| formula | symmetry | case | theory | remark | result | measured |
|---|---|---|---|---|---|---|
| CdHgSe₂ | P4̄m2 | - | PET-OMAD-S (machine-learned potential) | without LO-TO splitting | maximum zone-center phonon frequency (no LO-TO splitting) 180 cm-1 | - |
| CaTaO₃ | Cmcm | - | r2SCAN+rVV10, for the best-conducting or the mean polarisation | - | photon energy at which the interband ε_2 reaches 1 for the best-conducting or the mean polarization 0.32 eV; lowest plasmon energy for the most conductive or the average polarisation 2.58 eV | - |
| BaMgSi | P4/nmm | - | PBE | - | volume per atom 28.4 Å³/atom | volume = 27.88 Å³/atom (diffraction) |
| PdAg₂Sn | Fm3̄m | - | WC | - | density of states N(E) averaged over approximately E_F ± 0.2 eV 0.348 states/eV per atom; mean Fermi velocity ⟨v_F⟩ 9.325 10⁵ m/s | - |
| Pt | Fm-3m | -1.6% uniaxial strain along [110] | r²SCAN | - | room-temperature resistivity 10.1 μΩ·cm | unstrained Pt (Fm-3m): resistivity = 10.6 μΩ cm (bulk) |
| Zr₂TcAg | Fm3̄m | - | PBEsol | - | electron-phonon-coupling-weighted log-average phonon energy 14.5 meV; London penetration depth λ_L in the clean limit 47 nm; clean-limit coherence length 445 nm; superconducting gap anisotropy on the Fermi surface 62 %; twice the first moment of the Eliashberg function α²F(ω) 139 meV² | - |
| Zr₂ONI₂ | Pmm2 | - | rev-vdW-DF2 | - | formation energy per atom -1.82 eV per atom | - |
| YSc₂GaN₄ | Cmmm | - | r²SCAN | - | computed E_gap 0.90 eV | - |
| Mg2Zn2Si4P3N5 | P1 | - | PBE | - | maximum first-shell bond length around phosphorus 2.413 angstrom | - |
| open-framework silicon (Si24) | - | - | r²SCAN | - | density 2.15 g/cm^3; decomposition energy (negative if stable) 110 meV/atom; atomisation energy per atom 4.56 eV per atom | density = 2.163 g/cm³ (Si24); Si (diamond, Fd-3m): cohesive energy = 4.66 eV per atom (0 K) |
| KRu₂P₂ | I4/mmm | - | r2SCAN+rVV10 | - | magnetic moment per atom 0.00 μ_B/atom | - |
| ThPt2Be2 | I4/mmm | - | isotropic Eliashberg theory in PBEsol | - | superconducting transition temperature from isotropic Eliashberg theory 0.4 K | - |